{"compound": "amorphous germanium-antimony-tellurium-sulfur (13 at.% Ge, 21 at.% Sb, 58.1 at.% Te and 7.9 at.% S)", "method": "a learned potential", "density [g/cm³]": 5.514, "number density [atoms/nm³]": 29.740, "mean coordination": 2.867}
{"compound": "YCuIn3", "space_group": "I4mm", "method": "r²SCAN", "nearest neighbours (Cu–In) [Å]": 2.47, "nearest neighbours (Y–In) [Å]": 3.32}
{"compound": "Sc2IrZn", "space_group": "Fm-3m", "method": "r²SCAN", "elastic constant (C11) [GPa]": 175, "elastic constant (C12) [GPa]": 104, "elastic constant (C44) [GPa]": 63.4}
{"compound": "Nb6Fe7", "space_group": "R-3m", "system": "at 8 GPa", "method": "GGA-PBEsol", "net moment [μB/atom]": 0.44}
{"compound": "Mg2CdSe3", "space_group": "Cmc2_1", "method": "r²SCAN+rVV10", "volume [Å³/atom]": 26.7}
{"compound": "Ca2Rh4SnGe3", "space_group": "P-4m2", "method": "r²SCAN", "mean Bader charge (Ca) [e]": 1.44, "mean Bader charge (Rh) [e]": -0.85, "mean Bader charge (Sn) [e]": 0.45, "mean Bader charge (Ge) [e]": 0.03}
{"compound": "MgSc2Pd3", "space_group": "P4/mmm", "system": "+2.4% uniaxial strain along [110]", "method": "GGA-PBEsol", "volume [Å³/atom]": 17.0}
{"compound": "Sc4InN5", "space_group": "Immm", "method": "OFR2", "volume [Å³/atom]": 11.6}
{"compound": "amorphous germanium-silicon-tellurium (27 at.% Ge, 37 at.% Si and 36 at.% Te)", "method": "r²SCAN+rVV10", "remark": "a learned potential made the glass; this method failed its lab check; its conductivities tend to be low", "Allen-Feldman thermal conductivity (100 K) [W/(m K)]": 0.149, "Allen-Feldman thermal conductivity (150 K) [W/(m K)]": 0.161, "Allen-Feldman thermal conductivity (200 K) [W/(m K)]": 0.167, "Allen-Feldman thermal conductivity (250 K) [W/(m K)]": 0.170, "Allen-Feldman thermal conductivity (400 K) [W/(m K)]": 0.174, "Allen-Feldman thermal conductivity (500 K) [W/(m K)]": 0.175}
{"compound": "Sc2GeSe4", "space_group": "Fd-3m", "system": "N on Se's site, in the growth that favours it most", "method": "r²SCAN+rVV10 with HSE06 band edges", "formation energy with Fermi level in mid gap [eV]": 1.17}
{"compound": "LFP", "space_group": "Pnma", "method": "r²SCAN+U", "Neel temperature [K]": 6.9, "mean field temperature [K]": 12, "Curie Weiss temperature [K]": -16, "magnon bandwidth [meV]": 1.8, "fastest magnon speed [km/s]": 0.82, "slowest magnon speed [km/s]": 0.24, "measured": "Néel temperature 52 K (olivine, powder, SQUID magnetometry), Curie-Weiss temperature -78 K (give or take 15, a mean over directions, from the magnetic susceptibility, on a single crystal)"}
{"compound": "K2CsI2Br", "space_group": "Immm", "method": "r²SCAN", "static permittivity": 5.4}